Calculated properties

formula, symmetry, case, measured, method, remark, result
C10H18Cl4CuN4, P-1, -, -, r2SCAN+rVV10, -, number of 2p electrons per carbon atom in filled states 2.9; barycentre of the filled part of the C 2p band referenced to the valence band edge Ev -4.96 eV; number of 3p electrons per chlorine atom in filled states 5.6; barycentre of the filled part of the Cl 3p band referenced to the valence band edge Ev -1.58 eV
Au5Ge, "C2, #5", -, -, r²SCAN, -, Fermi-level density of states g(EF) in the presence of SOC 0.28 per eV per atom
La4PTe3, "Cmmm, #65", -, -, r2SCAN+rVV10, -, number of 5d electrons per lanthanum atom in filled states 2.1; number of 4f electrons per lanthanum atom in filled states 0.2; occupied La 4f band centre relative to EF -2.22 eV; number of 3p electrons per phosphorus atom in filled states 3.8; occupied P 3p band centre relative to EF -2.80 eV; number of 5s electrons per tellurium atom in filled states 1.6
Zn2SSe, I-42d, -, -, r2SCAN+D3(BJ), -, E_form -0.92 eV/atom
PtSe6Ta2, -, "neutral Pt on the Se site (Pt_Se) (site 2 of 3) in a sheet, 27 atoms per supercell", -, HSE06, doubtful, workfunction 4.80 eV
AlSe2Sn, "I4/mcm, #140", -, -, r2SCAN+rVV10, -, nearest-neighbour bond length d(Al–Se) 2.41 Å; nearest-neighbour bond length d(Sn–Se) 3.06 Å
wurtzite CdSe, P63mc, "Re substituting for Cd, 1 in 18", -, r²SCAN, -, a 4.338 Å; unit cell dimension c 7.079 Å; avg. dopant–NN distance (4 neighbors) 2.421 Å; volumetric strain based on volume per atom -0.528 %
GaVO4 (gallium vanadate), "Cmcm, #63", -, -, r2SCAN+U, -, net spin moment 0.00 Bohr magnetons per atom
Ba2FO3Rh, "P4/nmm, #129", -, -, r²SCAN, -, principal component of the electric field gradient at the rhodium site 12.9 ×10²¹ V/m²; EFG asymmetry parameter η at the Rh site 0.00; principal component of the electric field gradient at the fluorine site 1.41 ×10²¹ V/m²; EFG asymmetry parameter η at the F site 0.00
Mg5InGa6, Immm, -, -, r²SCAN, -, ε1 at 633 nm -31; Im(ε) at 633 nm 25
CsRbNb2N4, F-43m, -, -, r²SCAN, -, electron effective mass m* 0.36 m0
CrP2O8, C2/c, at 600 K, -, r²SCAN, -, 50% thermal conductivity accumulation frequency 91 1/cm; 90% thermal conductivity accumulation frequency 299 1/cm
orthorhombic bismuth chromite, -, -, -, r2SCAN+U shifted to the HSE06 gap, -, refractive index n (λ → ∞) 2.53; high-frequency dielectric constant 6.40; n(589 nm) 2.64; double refraction at long wavelengths 0.027; optical birefringence at 589 nm 0.031; Abbe number Vd 18
CdNi6Ta, "P4/mmm, #123", -, -, PBEsol, -, DOS within ~0.2 eV of EF 0.843 states/eV per atom
BCuHg2Se4(211) surface, "I-42m, #121", -, -, r²SCAN, -, surface energy γ 0.27 J m-2
Li2SrPbI6, R3, -, -, r2SCAN+rVV10, -, E_form -1.32 eV/atom
La2Mg5Y, "I4/mmm, #139", -, -, r²SCAN, -, density of electronic states at εF 0.84 per eV per atom
C14H8S4 (dibenzotetrathiafulvalene), "Cc, #9", -, -, r2SCAN+rVV10, -, conduction-band density-of-states effective mass 10 m0; effective DOS Nc (T = 300 K) 8.1e+20 cm⁻³; energy of the next conduction band above the lowest one 0.00 eV; hole eff. mass 10 m0; DOS effective mass m*_DOS (holes) 11 m0; effective density of states in the valence band at room temperature 9.3e+20 cm⁻³
Cs2Np2O7, "C2/m, #12", -, -, r2SCAN+U, -, principal component of the electric field gradient at the cesium site 3.14 ×10²¹ V/m²; EFG asymmetry parameter η at the Cs site 0.00; Cs quadrupolar coupling constant CQ (absolute value) 0.260 MHz; highest-frequency Cs NQR line 0.056 MHz
CuGaO4Pt, "Imma, #74", -, -, r²SCAN, -, shear elastic modulus 64.4 GPa; Young's modulus 172 GPa; Poisson's coefficient ν 0.33; ρ 8.43 g/cc; bulk modulus (K) 173 GPa; A^U 0.25
IrNi3Pt3(0001) surface, "R-3, #148", 8.6-Å-thick slab, -, HISS, -, theoretical Eg 0.00 eV
Ba2Mn3O2Sb2, "I4/mmm, #139", -, -, r²SCAN, -, net spin moment 0.00 Bohr magnetons per atom
Ag3Pt3Te8, "R-3m, #166", -, -, r2SCAN+rVV10, -, ρλ product along the least favorable axis 29.8 ×10⁻¹⁶ Ω m²
Sr2CeCrO6, P21/c, -, -, r2SCAN+U, -, on-site magnetic moment m_Cr 1.69 μB
KNa2O2PS2, "C2, #5", -, -, r²SCAN, -, E_form -1.74 eV/atom
a-Hf0.75Si0.13Ge0.12Ox, -, -, -, r2SCAN+rVV10, a learned potential made the glass, Cahill–Pohl κ_min at room temperature 0.91 W m⁻¹ K⁻¹; Cahill minimum lattice thermal conductivity κ_min at high temperature 1.0 W m⁻¹ K⁻¹; longitudinal acoustic velocity 4.67 km/s; shear sound velocity 2.59 km/s
"a-O-Hf (33.3 at.% Hf, balance O)", -, "holes trapped by the film itself, mean of the individual site values", -, HSE06, this method failed its lab check; a learned potential made the glass, ε(+2/+1) − Ev 1.78 eV; Ec − ε(+2/+1) 3.84 eV; ε(+1/0) − Ev 1.00 eV; donor ionization energy (+1/0) 4.62 eV; ε(+2/0) − Ev 1.39 eV; Ec − ε(+2/0) 4.23 eV
ThSi, Pnma, -, volume 24.08 Å³/atom (diffraction), rVV10, -, mean atomic volume 24.9 Å^3/atom
Ba4Cu2HgO10Tl2, "I4/mmm, #139", -, -, r²SCAN, -, net spin moment 0.00 Bohr magnetons per atom
AgSe3SrY, "P21/m, #11", 300 K, -, r2SCAN+rVV10, -, size of cubic forces relative to harmonic forces in per cent for classical thermal motion 20; percent of heat-carrying phonon scattering due to four-phonon processes 10; wave-like tunneling share of κL in percent 12
omeiite (As2Os), "Pnnm, #58", -, -, r2SCAN with spin–orbit coupling, "The undoped crystal's own electrons and holes change the coefficient by 10 μV/K or more up to 10¹⁸ per cm³ at 600 K and up to 10¹⁹ at 900 K, and the second set's often at heavier doping and lower temperature too. Those values, of which some even have their sign reversed, hang on the gap, and on giving electrons and holes the same relaxation time. r2SCAN usually makes a gap too narrow. HSE06 gives these bands a gap of 1.20 eV", Seebeck coefficient at zero doping and 600 K with 1/τ(E) ∝ DOS(E) -330 μV K⁻¹; Seebeck coefficient at zero doping and 900 K with 1/τ(E) ∝ DOS(E) -272 μV K⁻¹
AlCu4Sc5, "P4/mmm, #123", [100] axis strained uniaxially by +1.5%, -, HSE06, -, DOS within ~0.2 eV of EF 0.543 states/eV per atom; elastic strain energy 1.002 meV/atom; uniaxial tensile stress (negative in compression) 1.195 GPa